Computed values

When BaTa2O6 (space group Pmma) is calculated with r2SCAN, the inverse volume compressibility is 146 GPa.

When InAl$_3$As$_4$ (space group P-43m) is calculated with r2SCAN, the inverse volume compressibility is 71.1 GPa.

When Ca$_3$AsN (space group Pnma) is calculated with r2SCAN, the inverse volume compressibility is 65.3 GPa.

When La5Ni2Au (space group I4/mcm) is calculated with r2SCAN, the inverse volume compressibility is 49.3 GPa.

When ScZr2NiCu2In3 (space group Amm2) is calculated with r2SCAN, the inverse volume compressibility is 115 GPa.

We ran r²SCAN+rVV10 on LiTi3Se6 (space group P-3m1) and found that its inverse volume compressibility is 36.9 GPa.

When BaLa$_2$F$_8$ (space group C2/m) is calculated with r2SCAN, the inverse volume compressibility is 57.7 GPa.

We ran r2SCAN on SrNi2Rh3 (space group P6/mmm) and found that its inverse volume compressibility is 147 GPa.

When CaRh$_2$Sb$_2$ (space group P4/nmm) is calculated with r2SCAN, the inverse volume compressibility is 103 GPa.

When Ti$_2$TaMn$_3$ (space group P4/mmm) is calculated with r2SCAN, the inverse volume compressibility is 135 GPa.

We ran r²SCAN+rVV10 on 1T-hafnium(IV) selenide and found that its inverse volume compressibility is 28.7 GPa.

We ran r²SCAN+rVV10 on TaMoSe2S2 (space group P-6m2) and found that its inverse volume compressibility is 39.8 GPa.

When BaW$_2$O$_4$(PO$_4$)$_2$ (space group P2$_1$/c) is calculated with r2SCAN, the inverse volume compressibility is 61.7 GPa.

We ran r2SCAN on ScSeS (space group C2/m) and found that its inverse volume compressibility is 39.3 GPa.

When O7 Rh1 Sr3 Ti1 (space group I4mm, No. 107) is calculated with r2SCAN, the inverse volume compressibility is 152 GPa.

We ran r2SCAN on γ-trigermanium tetranitride (space group Fd-3m) and found that its inverse volume compressibility is 247 GPa. Experimentally, Ge3N4 (Fd-3m) has a bulk modulus of 322 GPa (laser ultrasonics).